Computed values

## (C12H10O4N2)Cl2 [C2, no. 5]
r2SCAN+rVV10 results
formation energy: -0.39 eV per atom

## Mg4Pt2GaSi [P-6m2]
PBEsol results
V/N: 17.1 Å³ per atom

## Rb5AuCl4 [I4/mmm]
r2SCAN+rVV10 results
bandgap pressure coefficient α_P: -63.8 meV/GPa
computed V(dE_g/dV): 1.10 eV
computed a_V (lowest direct gap): 1.10 eV
modulus of hydrostatic compression: 17.2 GPa

## monolayer In2Se3-tet stacked on monolayer MoTe2
r2SCAN+rVV10 with HSE06 band edges results
conduction band discontinuity ΔE_c (positive if higher in the top layer): -0.233 eV

## barium gold phosphide Ba2AuP [Fm-3m, no. 225], (111) in-plane biaxial strain of -1.5%
HISS+SOC results
computed bandgap: 0.99 eV

## Hf3ZrO8 [P1], interstitial Hf, in the growth that favours it most
r2SCAN with HSE06 band edges results
remark: further charges may be stable
formation energy at the VBM for charge state +4: -10.18 eV
formation energy at the VBM for charge state +3: -6.16 eV

## I-42d AgAlTe2(101) on F-43m GaAs(110)
r2SCAN+rVV10 with HSE06 band edges results
valence band discontinuity ΔE_v (positive if higher in the film): -0.371 eV
conduction band discontinuity ΔE_c (positive if higher in the film): 0.286 eV

## cubic yttrium sesquioxide
r²SCAN results
nearest-neighbour Y–O distance: 2.25 Å

## magnesium cadmium sulfide MgCd3S4 [P-43m, no. 215]
r2SCAN with spin–orbit coupling results
SOC-induced split-off energy of the valence band: 0.054 eV
valence-band spin-splitting energy: 1 meV
SOC-induced conduction-band spin splitting: 0.00 meV

## intermetallic NbPd2Zn [P4/mmm, no. 123]
r²SCAN results
mean net atomic charge of Nb from Bader analysis: 0.99 e
mean net atomic charge of Pd from Bader analysis: -0.70 e
mean net atomic charge of Zn from Bader analysis: 0.41 e

## cubic indium monophosphide [F-43m, no. 216], Sn substituting for P (Sn_P)
r2SCAN+rVV10 with HSE06 band edges results
emission FWHM at 300 K for electron capture in charge state 0: 0.27 eV

## I41/amd HfSiO4(110) on C2/c YNbO4(010)
r2SCAN+rVV10 results
work of separation: 1.08 J/m^2
shortest distance across the interface: 2.07 Å
interfacial dipole shift: 0.77 eV

## F-43m BP(110) on F-43m DyNiSb(110)
r2SCAN+rVV10 with HSE06 band edges results
remark: 4f levels left out
valence band discontinuity ΔE_v (positive if higher in the film): -0.28 eV
conduction band discontinuity ΔE_c (positive if higher in the film): 1.24 eV

## amorphous 69.9HfO2·20.5La2O3·9.6SrO
r2SCAN+rVV10 results
remark: a learned potential made the glass
gravimetric density: 7.794 g/cm³
Young's modulus: 105.397 GPa
mean coordination of the cations: 6.505
average bond distance: 2.284 Å
formation energy E_f: -3.728 eV per atom

## 2H-barium cobaltate [P63/mmc, no. 194]
r²SCAN results
formation energy: -2.05 eV per atom

## lithium actinium chromium oxide LiAc3Cr2O9 [C2, no. 5]
r2SCAN+U results
E above hull: 0.0 meV/atom
volumetric mass density: 8.62 g/cm³
E_form (SOC): -3.047 eV per atom

## Ra2CmF8 [C2/m]
HSE06 results
computed bandgap: 2.03 eV

## TaZr2SiC4 [P3m1, no. 156], (11-20) in-plane biaxial strain of +3%
r²SCAN results
out-of-plane strain ε_⊥ for the (11-20) orientation: -2.163 %

## Ru4Rh2NiAl7 [C2/m]
r²SCAN results
V/N: 13.0 Å³ per atom

## CdCuSb [F-43m]
r²SCAN results
V/N: 20.9 Å³ per atom

## intermetallic Cs4AgAu3 [Pmm2, no. 25]
r²SCAN results
solar absorptance at zero transmittance: 71 %
light transmittance τ_v of a 10 nm layer: 52 %
spectral extent of optical hyperbolicity: 0.00 eV
average interband contribution to Im(ε) in the 800–2500 nm range: 5.7

## intermetallic AuCu4In [F-43m, no. 216], Cd substituting for In (Cd_In), 1 out of 4
LDA results
remark: doubtful: it includes the strain energy of another functional's geometry
ΔE_sub: 0.16 eV

## Sr(VO)2(PO4)2·4H2O [Cc]
r2SCAN+U results
V/N: 9.5 Å³ per atom
experiment: volume 9.52 Å³/atom (diffraction)

## a-Si9As17Te34.8Se39.2
r2SCAN+D3 results
remark: a learned potential made the glass
energy of formation: -0.046 eV per atom

## calcium silver indium selenide CaAgInSe3 [Cm, no. 8]
PBEsol results
electron band mass: 0.13 m₀

## potassium lithium actinium chloride KLi2AcCl6 [R3, no. 146]
HSE06 results
computed bandgap: 6.18 eV

## sodium plutonium iodide Na3PuI6 [C2, no. 5]
r2SCAN+rVV10 results
V/N: 38.1 Å³ per atom

## intermetallic Ca3La2Pd4 [P21/c, no. 14]
r²SCAN results
electric field gradient V_zz at La: 1.70 ×10²¹ V/m²
EFG asymmetry parameter η at the La site: 0.62
absolute value of the nuclear quadrupole coupling constant of lanthanum: 8.46 MHz
highest zero-field quadrupole resonance frequency of the La nuclei: 1.74 MHz

## rock-salt SrSe [Fm-3m], interstitial Se
DD-RSH-CAM results
double donor level (+/2+) above E_v: 0.59 eV
double donor level (+/2+) below E_c: 3.14 eV
donor level (0/+) above E_v: 0.64 eV
donor level (0/+) below E_c: 3.09 eV
transition level (2-/0) above E_v: 3.47 eV
transition level (2-/0) below E_c: 0.26 eV

## AlN, Ga migration by the interstitial mechanism, wurtzite, charge +3
RPA+ on HSE06's orbitals results
remark: this method missed its lab check
migration barrier in the (0 0 1) plane: 1.55 eV

## MnIr3Al2 [P-3m1], (10-10) surface, 7.3 Å film
HSE06 results
computed bandgap: 0.00 eV

## intermetallic SrPt2ZnAl [I-4m2, no. 119], neutral vacant Pt site (Va_Pt), under platinum-rich conditions
r²SCAN results
defect formation enthalpy ΔH_f: 2.35 eV